According to r2SCAN, chalcopyrite CdGeP2 (space group I-42d) has a large-polaron binding energy for holes of 6 meV and an electron Fröhlich polaron binding energy of 4 meV. At the r2SCAN level, the 189Os Mössbauer spectrum of TiRuOsGe (titanium ruthenium osmium germanide) (space group F-43m) shows an isomer shift δ at the Os site referred to the iridium-189 source of 0.60 mm/s and a Mössbauer quadrupole coupling of osmium of 0.00 mm/s. At the r2SCAN level, CaY2S4 (calcium yttrium sulfide) (space group Pnma) shows a dimensionless Fröhlich coupling strength for electrons of 1.56, an electron polaron stabilization energy of 64 meV, an electron-polaron mass m_pol of 0.70 mₑ, a hole Fröhlich parameter αh of 2.10 and a polaron binding energy for holes of 89 meV. At the r2SCAN+rVV10 level, a-C66H34 (density 1.743 g/cm³) (remark: a learned potential made the glass) shows a hydrostatic pressure of 2.3 GPa. According to r2SCAN, AgAu2Sn4 (space group R-3m) has a theoretical band gap including spin-orbit coupling of 0.00 eV. At the PBEsol level, FeMnNi3 intermetallic (space group Cmcm) (external pressure of 10 GPa) (remark: doubtful: it relaxed to a cell whose proportions differ from the given one's by over 8%) shows a volume of 10.1 Å³/atom. At the r2SCAN level, CeOsSi (cerium osmium silicide) (space group P4/nmm) shows a cerium 5d density of states at the Fermi energy per eV per cerium atom of 0.73, a cerium 4f density of states at the Fermi energy per eV per cerium atom of 1.26, an osmium 5d density of states at the Fermi energy per eV per osmium atom of 0.40 and a silicon 3p density of states at the Fermi energy per eV per silicon atom of 0.22. At the r2SCAN level, Hf3AlB8 (hafnium aluminum boride) (space group P6/mmm) shows a reflectivity at 450 nm of 50 %, a reflectivity at 550 nm of 49 %, a reflectivity at 633 nm of 50 % and a reflectivity at 650 nm of 51 %. At the r2SCAN level, CoPt6Cu intermetallic (space group Fm-3m) shows a net spin moment of 0.37 μ_B/atom. In experiments on CoPt6Cu (alloy, Pm-3m), the saturation moment per atom is 0.35 μB (5 K, SQUID magnetization at 5 T). According to HSE06, a Cl substitutional on O (Cl_O) in ZrOTe (space group P4/nmm) (remark: further charges may be stable) has a (+/0) charge transition level above the VBM of 1.25 eV and a (+/0) charge transition level below the CBM of 0.04 eV. At the r2SCAN level, a slab cut parallel to the (110) plane of FeCoZn intermetallic (t ≈ 10 Å, outermost Co atoms replaced with Ir) shows a net spin moment of 1.34 μ_B/atom. At the r2SCAN+rVV10 level, amorphous 18.3In2O3·32SnO2·29.6ZnO·20.1WO3 (remark: a learned potential made the glass) shows a material density of 6.666 g/cm^3, a Young's modulus of 101.422 GPa, an average cation coordination of 5.419, an average nearest-neighbor bond length of 2.053 Å and a formation energy per atom (E_form) of -1.854 eV per atom. According to r2SCAN, Pd4Sn3Ge (space group Pm) has an absorptive part of the interband relative permittivity at 0.5 eV of 47, an absorptive part of the interband relative permittivity at 0.75 eV of 34, an absorptive part of the interband relative permittivity at 1 eV of 33, an absorptive part of the interband relative permittivity at 1.25 eV of 28, an absorptive part of the interband relative permittivity at 1.5 eV of 26 and an absorptive part of the interband relative permittivity at 2 eV of 24. According to r2SCAN+rVV10, Sn(110) grown on AlInN2(010) [wurtzite (10-10)], coincidence cell 2 (remark: this method failed a lab check: work of separation) has an ideal work of separation (W_sep) of 1.72 J m-2. According to r2SCAN, Sr2AgGa3Ge4 (strontium silver gallium germanide) (space group P-4m2) has a ρ × λ (worst axis) of 107 ×10⁻¹⁶ Ω m². At the r2SCAN with HSE06 band edges level, an Ir3Mo electrode on a-ZrO2 (remark: a learned potential made the glass; doubtful) shows a hole injection barrier of 3.26 eV. According to r2SCAN+U+rVV10 shifted to the HSE06 gap, CsCuMnCl5 (cesium copper manganese chloride) (space group C2/c) has a theoretical energy difference ΔE (absorption onset minus band gap) of 0.08 eV, a direct-transition absorption onset at α = 10 × 10⁴ cm⁻¹ of 1.48 eV, a direct optical absorption coefficient α at λ = 589 nm of 12 per μm and an ideal solar cell efficiency for a 0.5 μm thick absorber with direct absorption only of 30.3 %. According to r2SCAN+SOC, conduction-band electrons in Ba4Si2Te5Se3 (space group P1) has an absolute Seebeck coefficient S(T = 300 K) at doping level N = 1e+18 cm⁻³ of -535 μV K⁻¹, an absolute Seebeck coefficient S(T = 300 K) at doping level N = 1e+19 cm⁻³ of -338 μV K⁻¹, an absolute Seebeck coefficient S(T = 300 K) at doping level N = 1e+20 cm⁻³ of -153 μV K⁻¹ and an absolute Seebeck coefficient S(T = 300 K) at doping level N = 1e+21 cm⁻³ of -32 μV K⁻¹. At the DD-RSH-CAM level, Co at an interstitial site (Co_i) in Pb2ZrTiO6 (PZT 50/50) (space group R3m) (remark: further charges may be stable) shows a zero-phonon line (ZPL) for electron capture at q = +3 of 2.69 eV, a Franck–Condon shift for electron capture at charge +3 of 0.86 eV, a mean phonon energy of the q → q − 1 electron-capture transition with q = +3 of 69 meV, a lower bound on the Huang–Rhys factor S for electron capture in charge state +3 of 12.5, a classical electron capture barrier ΔEb (initial charge +3) of 0.97 eV and a PL peak position for radiative electron capture by the +3 charge state of 1.83 eV. At the r2SCAN+rVV10 level, KAg2IrBr8 (potassium silver iridium bromide) (space group P-1) shows a n(K 3p) per atom summed over filled states of 6.0, an occupied K 3p band centre relative to EF of -12.44 eV, a n(Ag 4d) per atom summed over filled states of 9.7, an occupied Ag 4d band centre relative to EF of -3.24 eV, a n(Ir 5d) per atom summed over filled states of 7.5 and an occupied Ir 5d band centre relative to EF of -2.50 eV. At the r2SCAN+SOC level, TaCuZn2 intermetallic (space group P4/mmm) shows a theoretical bandgap energy of 0.00 eV. According to r2SCAN, VMoCo6 intermetallic (space group P-6m2) has a CIELAB lightness L* of 87, a CIELAB red-green coordinate a* of 0.00, a CIELAB yellow-blue coordinate b* of 0.00 and a CIELAB chroma of 0.00. According to r2SCAN, BaSrGa4O8 (space group Imm2) has an ω_max of 819 cm^-1, a highest long-wavelength LO phonon frequency ωLO of 819 cm^-1, a phonon band center of 340 cm^-1, a θD (from mean phonon frequency) of 652 K, a largest gap in the phonon spectrum of 48 cm^-1 and a zero-point vibrational energy of 63.2 meV atom⁻¹. According to r2SCAN, RhP (space group Pnma) has a Bader volume averaged over Rh sites of 14.1 Å3 and a Bader volume averaged over P sites of 13.8 Å3. At the r2SCAN level, ScHfZr2P4 (scandium hafnium zirconium phosphide) (space group P2/m) shows a mean Bader effective charge QB of Sc of 1.65 e, a mean Bader effective charge QB of Hf of 1.85 e, a mean Bader effective charge QB of Zr of 1.76 e and a mean Bader effective charge QB of P of -1.76 e. According to r2SCAN+rVV10, amorphous In85Si15 oxide (remark: a learned potential made the glass) has a cv (harmonic, 100 K) of 0.172 J/g·K, a cv (harmonic, 150 K) of 0.250 J/g·K, a cv (harmonic, 200 K) of 0.309 J/g·K, a cv (harmonic, 250 K) of 0.352 J/g·K, a cv (harmonic, 300 K) of 0.384 J/g·K and a cv (harmonic, 400 K) of 0.426 J/g·K. At the HSE06 level, Ti on Ga's site next to Zr on Ga's site in beta-Ga2O3 (space group C2/m) shows a total magnetic moment in charge state +2 of 0 μB and a total magnetic moment in charge state +1 of 1 μB. According to r2SCAN, Ba5B4TeO14 (space group P4/mnc) (300 K) has a lattice thermal conductivity κL in the a direction of 0.91 W/(m K), a lattice contribution to the b-axis thermal conductivity of 0.91 W/(m K) and a LTC along the c-axis of 0.73 W/(m K). According to r2SCAN, MgCd2O3 (magnesium cadmium oxide) (space group Cc) has a dimensionless Fröhlich coupling strength for electrons of 0.774, an electron polaron stabilization energy of 47 meV, an electron-polaron mass m_pol of 0.25 mₑ, a hole Fröhlich parameter αh of 2.51, a polaron binding energy for holes of 158 meV and a polaron effective mass mp* (holes) of 4.1 mₑ. At the PET-OMAD-S (machine-learned potential) level, SrPb2Te3 (strontium lead telluride) (space group P-3m1) (remark: without LO-TO splitting) shows a top zone-centre optical mode of 133 cm^-1. At the r2SCAN level, CrFeRh2 intermetallic (space group Pmmm) shows an unscreened Drude ħω_p of 3.94 eV, a ħω of the lowest plasmon of 10.40 eV, a plasmonic quality factor −ε1/ε2 at 633 nm of 0.16, a solar absorptance αs (opaque) of 33 %, a visible light transmission (VLT) through a 10 nm film of 11 % and a width of the hyperbolic frequency range of 0.00 eV. At the r2SCAN level, the (110) surface of PuRuB4 (space group Cmmm) shows a work function φ of 3.87 eV.